With DFT (r2SCAN), we obtain for Ca(NH2)2 (space group P2_1/c) a ⟨ħω_LO⟩ of 56 meV.
With rev-vdW-DF2, we obtain for P2S2Se (space group R-3m) a bulk modulus of 44 GPa.
With DFT (r2SCAN), we obtain for YNi2Si2 (space group P4/nmm) a reflectance at a wavelength of 450 nm of 42 %, a reflectance at a wavelength of 550 nm of 43 %, a reflectance at a wavelength of 633 nm of 51 % and a reflectance at a wavelength of 650 nm of 52 %.
With DFT (PBEsol), we obtain for Al3B2P5 (space group R3m) a softest optical mode frequency at q = 0 (negative if unstable) of 70.61 cm⁻¹.
With r²SCAN+U, we obtain for Y3VO5(OH)3 (space group P2_1/m) (300 K) a median mean free path Λ of thermal energy carriers of 29 nm, a median speed of heat-carrying phonons of 3.3 km/s and a median lifetime of heat-carrying phonons of 7.9 ps.
Calculations on the (110) Ir2FeGa surface (space group Fm-3m) with DFT (r2SCAN) yield a work function φ of 5.02 eV.
Calculations on Sr2Rh4ZnGa3 (space group P-4m2) with DFT (r2SCAN) yield a ΔHf of -0.67 eV atom⁻¹.
Calculations on WMoSe3S (space group P-6m2) with r²SCAN + spin-orbit coupling (remark: The undoped crystal's own electrons and holes change the coefficient by 10 μV/K or more up to 10¹⁸ per cm³ at 600 K and up to 10¹⁹ at 900 K, and the second set's often at heavier doping and lower temperature too. Those values, of which some even have their sign reversed, hang on the gap, and on giving electrons and holes the same relaxation time. r2SCAN usually makes a gap too narrow. HSE06 gives these bands a gap of 0.79 eV) yield a S_undoped(300 K) of -218 μV/K, a S_undoped(600 K) of -162 μV/K and a S_undoped(900 K) of -122 μV/K.
With HSE06 + spin-orbit coupling, we obtain for holes in RbOH·H2O (space group Cmc2_1) (remark: The holes are so heavy that they may hop rather than move in bands, which the calculation assumes) a maximum S²σ/τ at 300 K of 16 ×10¹⁰ W/(m K² s), a maximum S²σ/τ at 600 K of 16 ×10¹⁰ W/(m K² s) and a maximum S²σ/τ at 900 K of 15 ×10¹⁰ W/(m K² s).
Calculations on InGa3N4 (space group Pmn21) with hybrid DFT (HSE06) yield a theoretical Eg of 2.33 eV. In the lab, In0.25Ga0.75N (alloy, wurtzite, P63mc) shows a band gap of 2.71 eV (film, spectroscopic ellipsometry).
With DFT (r2SCAN), we obtain for CaLa5Zn4 (space group P4/mmm) an average volume per atom of 29.4 Å³/atom.
Calculations on Ge2Ir2O3 (space group P-1) with DFT (r2SCAN) yield an average volume per atom of 14.2 Å³/atom.